DFT results

Compound & Symmetry & System & measured & Theory & Remark & Result \\
\hline
TiHfMoSi6 & P2, No. 3 & - & - & MACE-MPA-0 (machine-learned potential) & - & volume 14.6 Å³ per atom \\
Ag2CdI4 & I-42m & electrons & - & HSE06+SOC & - & Seebeck coefficient at 900 K and a carrier concentration of 1e+18 cm⁻³ -472 μV K⁻¹; Seebeck coefficient at 900 K and a carrier concentration of 1e+19 cm⁻³ -278 μV K⁻¹; Seebeck coefficient at 900 K and a carrier concentration of 1e+20 cm⁻³ -113 μV K⁻¹ \\
NbPt6Ni2 & C2/m & (100) surface, 16.5 Å film & - & DFT-PBEsol & - & N(E) within ~0.2 eV of EF 0.939 states/eV per atom \\
cobalt monoboride (CoB) & Pnma, No. 62 & (010)-plane biaxial strain: -3% & unstrained CoB (Pnma): volume = 7.86 Å³/atom (diffraction) & r2SCAN+rVV10 & - & volume 7.3 Å³ per atom \\
lanthanum carbonate fluoride (La(CO3)F) & P-62m, No. 189 & - & - & r2SCAN shifted to the HSE06 gap & - & photon energy hν at the 1 per micron onset of direct absorption 7.05 eV; theoretical absorption edge offset above Eg 0.21 eV; photon energy hν at the 10 per micron onset of direct absorption 7.18 eV; linear absorption coefficient (direct transitions, 589 nm) 0.00 per μm; maximum theoretical PV efficiency for a 0.5-micrometer-thick absorber (direct absorption only) 0.0 % \\
La2IrSi2 & C2/m, No. 12 & - & - & DFT-r2SCAN & - & mean Bader basin volume V_Bader of La 22.7 Å^3; mean Bader basin volume V_Bader of Ir 27.1 Å^3; mean Bader basin volume V_Bader of Si 22.2 Å^3 \\
Bi3InMo2O12 & C2/c, No. 15 & - & - & DFT-r2SCAN & - & mean Bader basin volume V_Bader of Bi 17.8 Å^3; mean Bader basin volume V_Bader of In 12.4 Å^3; mean Bader basin volume V_Bader of Mo 10.1 Å^3; mean Bader basin volume V_Bader of O 14.3 Å^3 \\
Y4N2SeS2 & C2/m, No. 12 & at T = 600 K & - & DFT-r2SCAN & - & upper cut-off frequency enclosing 50% of the integrated spectral thermal conductivity κ(ω) 63 cm⁻¹; upper cut-off frequency enclosing 90% of the integrated spectral thermal conductivity κ(ω) 184 cm⁻¹ \\
PdAuAg & - & thin film exposing the (100) face, film thickness ~9 Å, plane indexed on the ordered lattice, Mg replacing the outermost Ag atoms & - & DFT-HSE06 & - & N(E) within ~0.2 eV of EF 0.296 states/eV per atom \\
BaCuNpSe3 & P21/m & - & - & r2SCAN+rVV10 & - & site-resolved magnetic moment (Np) 3.70 μB \\
(110) Y2Ni2Au surface & Cmmm, No. 65 & outermost layer Y, subsurface Ni & - & DFT-r2SCAN & - & shift of the outer Y atoms toward the vacuum, relative to the slab midplane -0.21 Å \\
Ge4Se9 & Pca21, No. 29 & Br_Se defect, site at 0.15 0.34 0.48, multiplicity 4, Wyckoff letter a & - & r2SCAN+rVV10 with HSE06 band edges & - & ZPL energy for hole capture by the 0 charge state 1.26 eV; relaxation energy for hole capture in charge state 0 0.67 eV; average phonon energy for hole capture in charge state 0 15 meV; Huang–Rhys factor (lower bound) for hole capture in the 0 charge state 44.7; classical activation barrier to radiationless hole capture at a centre of charge 0 0.13 eV; free-to-bound emission peak (radiative hole capture, initial q = 0) 0.58 eV \\
(001) As2Se2S surface & C2/m, No. 12 & outermost layer As, subsurface Se, from the bulk band edges & - & DFT-HSE06 & - & surface electron affinity χ 3.89 eV \\
YMgNi2Ge2 & P-3m1, No. 164 & - & - & DFT-PBEsol & - & ΔEf -0.64 eV atom⁻¹ \\
SrLa2Ni2 & P4/mbm, No. 127 & - & - & DFT-r2SCAN & - & plasma frequency 2.67 eV; root-mean-square Fermi velocity 2.76 ×10⁵ m/s; interconnect figure of merit ρλ 21.1 ×10⁻¹⁶ Ω m²; ωp,min 2.59 eV; maximum Drude plasma frequency 2.82 eV; electrical resistivity times electron mean free path (ρ·λ) for transport along the best axis 18.8 ×10⁻¹⁶ Ω m² \\
Ba2PtCu & P21/m, No. 11 & - & - & DFT-r2SCAN & - & EFG tensor eigenvalue Vzz for Cu 5.24 ×10²¹ V/m²; asymmetry parameter η of the Cu EFG tensor 0.74; magnitude of the Cu quadrupole coupling constant 27.8 MHz; highest nuclear quadrupole resonance frequency of copper 15.1 MHz \\
(100) BaNi2SnSb surface & P4/nmm, No. 129 & 6.8-Å-thick slab & - & DFT-r2SCAN & - & work function Φ 3.41 eV \\
ZrCoSn & Pnma, No. 62 & - & - & DFT-r2SCAN & - & magnitude of the Co quadrupole coupling constant 27.0 MHz; highest nuclear quadrupole resonance frequency of cobalt 5.46 MHz; EFG tensor eigenvalue Vzz for Sn 11.2 ×10²¹ V/m²; asymmetry parameter η of the Sn EFG tensor 0.46 \\
LaMgGa6 & Pmm2, No. 25 & - & - & DFT-r2SCAN & elastically unstable & stiffness coefficient c11 91.0 GPa; stiffness coefficient c12 40.6 GPa; stiffness coefficient c13 59.1 GPa; stiffness coefficient c22 88.0 GPa; stiffness coefficient c23 56.1 GPa; stiffness coefficient c33 61.8 GPa \\
ZnAlAsS & Pca21 & - & - & DFT-r2SCAN & - & bulk modulus B0 74 GPa \\
Rb2LiPbI5 & Cmc21, No. 36 & - & - & r2SCAN+rVV10 & - & EFG tensor eigenvalue Vzz for Li 0.098 ×10²¹ V/m²; asymmetry parameter η of the Li EFG tensor 0.35; magnitude of the Li quadrupole coupling constant 0.094 MHz; highest nuclear quadrupole resonance frequency of lithium 0.048 MHz; EFG tensor eigenvalue Vzz for Pb -12.7 ×10²¹ V/m²; asymmetry parameter η of the Pb EFG tensor 0.33 \\
Fe3RuIr4 & Pmma & 193Ir Mössbauer spectrum & - & DFT-r2SCAN & - & mean isomer shift δ with respect to metallic iridium 0.65 mm/s \\
(11-20) Ba7Al(BO3)6 surface & R-3, No. 148 & outermost layer a half layer of O, subsurface Ba & - & DFT-r2SCAN & - & shift of the outer O atoms toward the vacuum, relative to the slab midplane 0.43 Å \\
TiNiAg & I4mm & - & - & DFT-r2SCAN & - & frequency of the lowest Γ-point optical mode (negative values denote imaginary frequencies) 158.6 cm⁻¹ \\